{"formula": "BaIrSiO₆", "sg": "P312", "xc": "DFT (LDA)", "remark": "doubtful", "volume [Å³ per atom]": 13.3}
{"formula": "Sr₂Ni₃ZnGe₄", "sg": "P4̄m2", "xc": "DFT-PBEsol", "volume [Å³ per atom]": 17.3}
{"formula": "YScCTe", "sg": "P6̄m2", "xc": "DFT-r2SCAN", "volume [Å³ per atom]": 20.4}
{"formula": "BaTiAs₂O₈", "sg": "P3̄", "xc": "DFT-HSE06", "volume [Å³ per atom]": 14.7}
{"formula": "Na₂La₂SSe₃", "sg": "P3m1", "xc": "vdW-DF-cx", "volume [Å³ per atom]": 28.1}
{"formula": "LiCl₃", "sg": "R3̄m", "xc": "MACE-MPA-0+D3(BJ) (machine-learned potential)", "volume [Å³ per atom]": 22.7}
{"formula": "BaMn₄O₈", "sg": "I4/m", "xc": "r2SCAN+U", "volume [Å³ per atom]": 11.1}
{"formula": "Ti₂Os₃P₂", "sg": "R3m", "xc": "DFT-PBEsol", "volume [Å³ per atom]": 14.3}
{"formula": "Sr₅Ag₂O₈", "sg": "I4/mmm", "xc": "DFT-r2SCAN", "volume [Å³ per atom]": 15.0}
{"formula": "NiPdO₂", "sg": "Pmmm", "xc": "DFT-HSE06", "volume [Å³ per atom]": 11.1}
{"formula": "Fe₅Pt₄Ni", "sg": "P4/mmm", "case": "uniaxial [001] strain of +0.75%", "xc": "EAM (force field)", "volume [Å³ per atom]": 12.5}
{"formula": "Ba2CaTeO6", "sg": "Fm-3m", "xc": "r2SCAN+rVV10", "volume [Å³ per atom]": 14.7}
{"formula": "SrCoRuO₆", "sg": "P312", "xc": "r2SCAN+U", "volume [Å³ per atom]": 12.8}
{"formula": "LaY2Co4Ga2", "sg": "C2/m", "xc": "DFT-r2SCAN", "volume [Å³ per atom]": 18.8}
{"formula": "CuCoCl3Br", "sg": "P1", "xc": "PET-OMat-S (machine-learned potential)", "volume [Å³ per atom]": 28.1}
{"formula": "Cs2Zn2SnTe4", "sg": "C2/m", "xc": "PET-OMAD-S (machine-learned potential)", "volume [Å³ per atom]": 34.6}
{"formula": "La₅Rh₂Sn", "sg": "I4/mcm", "xc": "DFT-r2SCAN", "volume [Å³ per atom]": 29.1}
{"formula": "tetragonal InTe", "sg": "I4/mcm", "xc": "DFT-r2SCAN", "volume [Å³ per atom]": 33.3, "observed": "InTe (Fm-3m): volume 29.22 Å³/atom (diffraction)"}
{"formula": "KF", "sg": "Fm-3m", "xc": "DFT-PBE", "volume [Å³ per atom]": 19.9, "observed": "volume 19.11 Å³/atom (diffraction)"}
{"formula": "ZrTeSe4", "sg": "C2/m", "xc": "PET-OMat-S+D3(BJ) (machine-learned potential)", "volume [Å³ per atom]": 25.9}
{"formula": "CsDyBeSe₃", "sg": "P2₁/m", "xc": "r2SCAN+rVV10", "volume [Å³ per atom]": 29.4}
{"formula": "FrNa2AsS4", "sg": "I-42m", "xc": "r2SCAN+rVV10", "volume [Å³ per atom]": 28.5}
{"formula": "PrYTe₂", "sg": "R3̄m", "xc": "r2SCAN+rVV10", "volume [Å³ per atom]": 30.7}
{"formula": "Pd₄InGe", "sg": "Pnma", "xc": "DFT-r2SCAN", "volume [Å³ per atom]": 16.1}